First-principles data

r²SCAN+U, harmonic gives orthorhombic CaTiO₃ in Pnma, orthorhombic a first phononic bandgap edge ratio f_upper/f_lower from r2SCAN+U (1 when there is no gap) of 1.3, a vibrational zero-point energy at the r2SCAN+U level of 64.7 meV/atom and a phonon entropy at 298 K calculated with r²SCAN+U of 93.0 J/(mol K). Measurements on it find a standard entropy of 93.65 J/(mol K) (298.15 K, evaluated compilation).
PET-OMAD-S (machine-learned potential) predicts that rock-salt BaS in Fm-3m has a linear CTE α_avg (300 K) of 13.08 10⁻⁶/K, a Grüneisen parameter at 300 K of 1.381, an isobaric heat capacity Cp at T = 300 K of 48.94 J/(mol K) and a S_298.15 of 80.84 J/(mol K). Measurements on it find a linear thermal expansion coefficient of 12 10⁻⁶/K (cubic, 298 to 1273 K), a heat capacity of 49.37 J/(mol K) (298 K) and a standard entropy of 78.2 J/(mol K) (cubic, 298 K).